Computed values

## tetragonal NbP(001)/tetragonal NbAs(001) stack, coincidence cell 2
r2SCAN+rVV10 results
shortest interatomic distance across the interface: 2.67 Å

## β-GaN
BEEF-vdW results
cell volume per atom: 11.9 Å³ per atom
measured: GaN (P63mc): volume = 11.52 Å³/atom (diffraction)

## ZnBe2Se3 (Cc, no. 9), missing selenium atom, Wyckoff site 4a, (x, y, z) = (0.14, 0.1, 0.39), atomic chemical potentials minimizing the defect formation energy
r2SCAN with HSE06 band edges results
remark: further charges may be stable
defect formation energy at the valence band maximum (q = +2): -0.23 eV
defect formation energy at the valence band maximum (q = +1): 1.31 eV
defect formation energy at the valence band maximum (q = 0): 2.23 eV
defect formation energy at the valence band maximum (q = -1): 5.11 eV
defect formation energy at the valence band maximum (q = -2): 7.95 eV
defect formation energy at the valence band maximum (q = -3): 12.07 eV

## Cs2PuBr4F2 (C2/m)
r2SCAN+rVV10 results
enthalpy of formation: -2.45 eV/atom

## GeSi3 (I-42d), +1.5% uniaxial strain along [100]
LC-ωPBE results
calculated smallest valence-to-conduction band gap at the same k-point: 5.188 eV
elastic strain energy: 2.080 meV/atom
uniaxial normal stress (compression negative): 2.243 GPa

## Ta3P (P42/n), (110) surface, ending in Ta over 2 Ta
r²SCAN results
outward relaxation of surface Ta atoms relative to the slab center: -0.21 Å

## Ruddlesden-Popper Sr2TiO4
r2SCAN+rVV10 results
bulk modulus B0: 144 GPa

## cubic Mg3NF3(100)/cubic Ge(110) junction, coincidence cell 2
r2SCAN+rVV10 with HSE06 band edges results
valence band lineup (Mg3NF3 measured from Ge): -3.06 eV
conduction band lineup (Mg3NF3 measured from Ge): 1.75 eV